{"compound": "Sc4TiMnCu6", "space_group": "P-3m1, No. 164", "method": "PBEsol+DMFT", "max. long-lived d moment (PM state) [μ_B]": 3.082, "largest instantaneous d-shell moment m_inst [μ_B]": 3.327}
{"compound": "Li2SrCr2Se5", "space_group": "P2/c, No. 13", "method": "r2SCAN", "computed smallest direct band-gap energy Eg,dir [eV]": 0.92}
{"compound": "EuRh2", "space_group": "Fd-3m", "observed": "a = 7.522 Å (diffraction)", "method": "PBEsol", "lattice constant a [Å]": 7.507, "calculated density [g/cm3]": 11.24, "mean NN distance [Å]": 2.807, "shortest bond length from Eu to its first coordination sphere [Å]": 3.112, "maximum distance from Eu to its first-shell neighbors [Å]": 3.251}
{"compound": "YCoC2", "space_group": "Amm2", "system": "(100) surface, ending in half a plane of Y over CoC2", "method": "r2SCAN", "mean in-plane tensile surface stress [N/m]": 0.9}